Simulation summary

Q: What does r2SCAN+U give for monoclinic MgNiP2O7 (#9)?
A: The computed direct gap Eg^dir is 3.93 eV.

Task: estimate the r2SCAN meta-GGA result for tetragonal Y2AuGe2 (#127).
Answer: Y-4d N(EF) per eV per Y atom 0.70, Au-5d N(EF) per eV per Au atom 0.12, Ge-4s N(EF) per eV per Ge atom 0.016 and Ge-4p N(EF) per eV per Ge atom 0.20

Task: estimate the r2SCAN+rVV10 shifted to the HSE06 gap result for K3NaMgCl6 (R-3c).
Answer: photon energy at which the direct absorption coefficient reaches 1 μm⁻¹ 6.72 eV, computed absorption onset relative to the band gap 0.08 eV, photon energy at which the direct absorption coefficient reaches 10 μm⁻¹ 7.39 eV, direct absorption coefficient at 589 nm 0.00 per μm and theoretical maximum power conversion efficiency of a 0.5 μm thick solar cell from direct absorption 0.0 %

Task: estimate the DFT (PBEsol) result for Pb5S4Se (I4/m).
Answer: K0 59 GPa

Task: estimate the r2SCAN meta-GGA result for cubic Lu6Pd16In7 (#225).
Answer: average volume per atom 18.8 Å3/atom

Task: estimate the PBEsol+DMFT result for tetragonal GeTi2C2Sn (#119).
Answer: maximum long-time d-shell magnetic moment in the paramagnetic phase 0.245 μB, largest instantaneous d-shell moment m_inst 1.541 μB and quasiparticle mass enhancement factor m*/mb 1.228

Task: estimate the r2SCAN meta-GGA result for orthorhombic TmHO (#62).
Answer: self-trapping energy EST of a hole 0.27 eV and depth of the hole polaron level 2.21 eV

Q: What does r2SCAN meta-GGA give for tetragonal La5SnGe2 (#140)?
A: The density of states at the Fermi level is 0.86 per eV per atom.

Q: What does r2SCAN+rVV10 give for tetragonal Cd4TeSe3 (#115)?
A: The E_form is -0.66 eV per atom.

Q: What does r2SCAN meta-GGA give for the (100) orthorhombic Cu2ZnSnSe2S2 surface (#42) (terminated by Cu2S2 over ZnSnSe2, from the bulk band edges)?
A: The CBM depth below vacuum is 5.41 eV.

Q: What does HSE06 hybrid DFT give for Se vacancy in zinc-blende ZnSe (F-43m)?
A: The magnetic moment (q = +2) is 0 μB and the magnetic moment (q = 0) is 0 μB.

Task: estimate the r2SCAN+rVV10 result for monoclinic C3H3AgN2O3S (#14).
Answer: average volume per atom 10.6 Å3/atom
Measurements on it find a volume of 11.23 Å³/atom (298 K, diffraction).